Simulation summary

According to r2SCAN+rVV10, C26H10N4Se4 (space group P-1) has a calculated Eg (direct) of 0.467 eV.
According to r²SCAN, In2Ga3Al2P7 (space group R3m) has a calculated Eg (direct) of 1.393 eV.
At the HSE06+D3 level, ZrPt2SSe5 (space group Cm) shows a calculated Eg (direct) of 1.503 eV.
At the HSE level, CsHgBiBr3Cl3 (space group P1) (on the lattice of RbHgBiBr3Cl3) shows a calculated Eg (direct) of 3.916 eV.
According to HSE, AgInSTe (space group Cc) has a calculated Eg (direct) of 1.164 eV.
At the LC-ωPBE level, sodium peroxide (space group P63/mmc) (at 3 GPa) shows a calculated Eg (direct) of 9.960 eV.
According to DD-PBE0+SOC, C5F2BrI2N (space group P21/c) has a calculated Eg (direct) of 4.930 eV.
According to HSE, Sn2MgO3 (space group Pmn21) (-1% biaxial strain in the (001) plane) has a calculated Eg (direct) of 2.026 eV, a direction-averaged hole mass mh (harmonic mean) of 0.481 m_0 and a median of the optical transition energies of 4.711 eV.
At the M05 level, La2Zr2Se7 (space group Fd-3m) shows a calculated Eg (direct) of 2.555 eV.
According to HSE, ordered Sn0.25Ge0.125Si0.625 (space group P3m1) (remark: doubtful) has a calculated Eg (direct) of 0.231 eV.
According to GW (G0W0@r2SCAN), ordered In0.5Al0.5P (space group P3m1) (-0.75% uniaxial strain along [0001]) has a calculated Eg (direct) of 2.574 eV. When In0.5Al0.5P (alloy, F-43m) is measured, the smallest direct gap is 2.69 eV (film, 5 K).
At the SOGGA11-X level, chloromagnesite (magnesium chloride) (+3.6% shear strain between [1-100] and [11-20]) shows a calculated Eg (direct) of 8.884 eV. Measurements on unstrained MgCl2 (R-3m) find a band gap of 7.5 eV (estimated from Cl K X-ray emission and absorption spectra).
According to HSE06+D3(BJ), ordered ZrI2.5Br0.5 (space group Amm2) has a calculated Eg (direct) of 0.876 eV.
At the sX-LDA level, ordered LiMg0.5Cd0.5Sb (space group P-4m2) shows a calculated Eg (direct) of 1.298 eV and a direction-averaged hole mass mh (harmonic mean) of 0.203 m_0.
At the LDA level, BaCa3Se4 (space group Cmmm) (on the lattice of BaCa3S4) shows a calculated Eg (direct) of 1.480 eV.
According to r2SCANh, MgHg2SSe2 (space group Cmc21) has a calculated Eg (direct) of 1.308 eV.
At the evGW@r2SCAN level, La2CdPtO6 (space group R-3) (remark: doubtful: differences from other cells or methods may come from unequal k-meshes, smearings or other settings) shows a calculated Eg (direct) of 4.085 eV.
At the DD-RSH-CAM level, BeHgS2 (space group I-42d) shows a calculated Eg (direct) of 2.741 eV.
According to r2SCAN+D3(BJ), Sc2Si4O11 (space group P-1) has a calculated Eg (direct) of 4.794 eV.
According to HSE, KTlCu2Cl4 (010) (space group I222) (11.0 Å film) has a calculated Eg (direct) of 4.185 eV.
According to rSCAN, CaAl2Se4 (space group I422) has a calculated Eg (direct) of 3.535 eV.
At the HSE level, Na3TeF (space group Pm-3m) shows a calculated Eg (direct) of 3.488 eV.
According to r2SCAN+rVV10+SOC, kesterite CZTS has a calculated Eg (direct) of 0.443 eV.
At the r2SCAN0+SOC level, Sn3GeS6Se2 (space group P3m1) shows a calculated Eg (direct) of 2.209 eV.
According to HSE06+D3, C4H10F4SiS2 (space group P21/c) has a calculated Eg (direct) of 6.703 eV.
According to AM05, Ba2CdO3 (space group Immm) has a calculated Eg (direct) of 1.800 eV.
According to LDA, AlB2N3 (space group P-4m2) (+1% biaxial strain in the (001) plane) has a calculated Eg (direct) of 3.187 eV.
At the DD-RSH-CAM+SOC level, YAgS2 (space group P2/m) shows a calculated Eg (direct) of 3.433 eV.
According to HSE, lithium hexafluorohafnate (space group P-31m) (at 9 GPa) has a calculated Eg (direct) of 10.16 eV.
At the GW (G0W0@r2SCAN) level, PbN3I (space group P21/m) shows a calculated Eg (direct) of 3.613 eV and a median of the optical transition energies of 5.842 eV.
At the vdW-DF3-opt1 level, BaMgO2 (space group P3121) shows a calculated Eg (direct) of 3.315 eV.
At the mBJ level, KCuI2 (space group I-42d) shows a calculated Eg (direct) of 2.756 eV.